{"compound": "orthorhombic Rh2CdLi3", "space_group": "Cmmm", "method": "r²SCAN", "remark": "without LO-TO splitting", "highest-frequency Γ mode without LO–TO splitting [cm^-1]": 444}
{"compound": "C5H5NS3", "space_group": "P-1", "method": "rVV10", "remark": "without LO-TO splitting", "highest-frequency Γ mode without LO–TO splitting [cm^-1]": 3097}
{"compound": "rhombohedral Pb2Bi2STe4", "space_group": "R3m", "method": "r2SCAN+rVV10", "remark": "without LO-TO splitting", "highest-frequency Γ mode without LO–TO splitting [cm^-1]": 199}
{"compound": "orthorhombic Hf2N", "space_group": "Pnnm", "method": "SevenNet-0 (machine-learned potential)", "remark": "without LO-TO splitting", "highest-frequency Γ mode without LO–TO splitting [cm^-1]": 449}
{"compound": "Ca2GeS4", "space_group": "Pnma", "method": "r2SCAN+rVV10", "remark": "without LO-TO splitting", "highest-frequency Γ mode without LO–TO splitting [cm^-1]": 412}
{"compound": "orthorhombic PNO", "space_group": "I212121", "system": "+2% biaxial strain in the (010) plane, other dimensions held", "method": "r²SCAN", "remark": "without LO-TO splitting", "highest-frequency Γ mode without LO–TO splitting [cm^-1]": 1306}
{"compound": "B3 BeSe", "system": "+1.5% biaxial strain in the (001) plane", "method": "r²SCAN", "remark": "without LO-TO splitting", "highest-frequency Γ mode without LO–TO splitting [cm^-1]": 483, "lab value": "BeSe (F-43m): highest zone-centre phonon = 501 cm⁻¹ (film, Raman scattering)"}
{"compound": "Hg3AsS4Br", "space_group": "P63mc", "method": "r²SCAN", "remark": "without LO-TO splitting", "highest-frequency Γ mode without LO–TO splitting [cm^-1]": 383}
{"compound": "Y2ZnS4", "space_group": "Fd-3m", "method": "r²SCAN", "remark": "without LO-TO splitting", "highest-frequency Γ mode without LO–TO splitting [cm^-1]": 341}
{"compound": "monoclinic C12H8Cl2N2Pb", "space_group": "C2/c", "method": "r2SCAN+rVV10", "remark": "without LO-TO splitting", "highest-frequency Γ mode without LO–TO splitting [cm^-1]": 3166}
{"compound": "monoclinic YInSc2Al2N6", "space_group": "Cm", "method": "r²SCAN", "remark": "without LO-TO splitting", "highest-frequency Γ mode without LO–TO splitting [cm^-1]": 689}
{"compound": "CaHe2HfF6", "space_group": "Fm-3m", "method": "PBEsol", "remark": "without LO-TO splitting", "highest-frequency Γ mode without LO–TO splitting [cm^-1]": 627}
{"compound": "trigonal BaSi2", "space_group": "P-3m1", "system": "+1.5% biaxial strain in the (10-10) plane", "method": "PBEsol", "remark": "without LO-TO splitting", "highest-frequency Γ mode without LO–TO splitting [cm^-1]": 411, "lab value": "BaSi2 (orthorhombic, Pnma): highest zone-centre phonon = 486 cm⁻¹ (film, Raman microscopy)"}
{"compound": "PdNi4In", "space_group": "P-6m2", "method": "SevenNet-l3i5 (machine-learned potential)", "remark": "without LO-TO splitting", "highest-frequency Γ mode without LO–TO splitting [cm^-1]": 242}
{"compound": "tetragonal TiTaCu", "space_group": "P4/nmm", "method": "HISS", "remark": "without LO-TO splitting", "highest-frequency Γ mode without LO–TO splitting [cm^-1]": 262}
{"compound": "monoclinic CsAgTeS3", "space_group": "P21/c", "method": "r2SCAN+rVV10", "remark": "without LO-TO splitting", "highest-frequency Γ mode without LO–TO splitting [cm^-1]": 365}
{"compound": "triclinic C11H6ClO3P", "space_group": "P-1", "system": "at 3 GPa", "method": "r2SCAN+D3(BJ)", "remark": "without LO-TO splitting", "highest-frequency Γ mode without LO–TO splitting [cm^-1]": 3299}
{"compound": "TaNb3CN3", "space_group": "P3m1", "method": "SevenNet-0 (machine-learned potential)", "remark": "without LO-TO splitting", "highest-frequency Γ mode without LO–TO splitting [cm^-1]": 634}
{"compound": "CaSc2ZrO6", "space_group": "R3", "system": "at 5 GPa", "method": "r2SCAN+D3(BJ)", "remark": "without LO-TO splitting", "highest-frequency Γ mode without LO–TO splitting [cm^-1]": 693}
{"compound": "LaAg2Al2", "space_group": "I4/mmm", "method": "PET-MAD-S 1.6 (machine-learned potential)", "remark": "doubtful: it relaxed to a cell whose proportions differ from the given one's by over 8%; without LO-TO splitting", "highest-frequency Γ mode without LO–TO splitting [cm^-1]": 333}
{"compound": "hexagonal Ti4ZnInN2", "space_group": "P-6m2", "system": "-3% uniaxial strain along [1-100]", "method": "HSE06", "remark": "without LO-TO splitting", "highest-frequency Γ mode without LO–TO splitting [cm^-1]": 641}
{"compound": "orthorhombic Pb4CdTe5", "space_group": "Immm", "method": "GFN1-xTB (tight binding)", "remark": "without LO-TO splitting", "highest-frequency Γ mode without LO–TO splitting [cm^-1]": 157}
{"compound": "Sc5MnPd4", "space_group": "P4/mmm", "method": "SevenNet-l3i5 (machine-learned potential)", "remark": "without LO-TO splitting", "highest-frequency Γ mode without LO–TO splitting [cm^-1]": 270}
{"compound": "monoclinic NaHS", "space_group": "P21/m", "method": "CAM-B3LYP", "remark": "without LO-TO splitting", "highest-frequency Γ mode without LO–TO splitting [cm^-1]": 2709}
{"compound": "orthorhombic In2Se3", "space_group": "Imm2", "method": "r2SCAN+rVV10", "remark": "without LO-TO splitting", "highest-frequency Γ mode without LO–TO splitting [cm^-1]": 234, "lab value": "In2Se3 (3-layer polytype, R3m): highest zone-centre phonon = 247.5 cm⁻¹ (powder, Raman)"}
{"compound": "La3ScS", "space_group": "Pm-3m", "method": "HSE06", "remark": "without LO-TO splitting", "highest-frequency Γ mode without LO–TO splitting [cm^-1]": 329}
{"compound": "Li4Ta3NbO12", "space_group": "R3", "method": "r²SCAN", "remark": "without LO-TO splitting", "highest-frequency Γ mode without LO–TO splitting [cm^-1]": 911}
{"compound": "RhCu2", "space_group": "P-3m1", "method": "PBEsol", "remark": "without LO-TO splitting", "highest-frequency Γ mode without LO–TO splitting [cm^-1]": 252}
{"compound": "hexagonal ZrNiSi", "space_group": "P-62m", "method": "SG4", "remark": "without LO-TO splitting", "highest-frequency Γ mode without LO–TO splitting [cm^-1]": 429}
{"compound": "hexagonal MoNi2", "space_group": "P6/mmm", "method": "PET-OMAD-S (machine-learned potential)", "remark": "without LO-TO splitting", "highest-frequency Γ mode without LO–TO splitting [cm^-1]": 315}
{"compound": "hexagonal YPdP", "space_group": "P63/mmc", "method": "r²SCAN", "remark": "without LO-TO splitting", "highest-frequency Γ mode without LO–TO splitting [cm^-1]": 313}
{"compound": "huntite-type YFe3(BO3)4", "space_group": "R32", "method": "r2SCAN+U", "remark": "has imaginary modes; without LO-TO splitting", "highest-frequency Γ mode without LO–TO splitting [cm^-1]": 1293}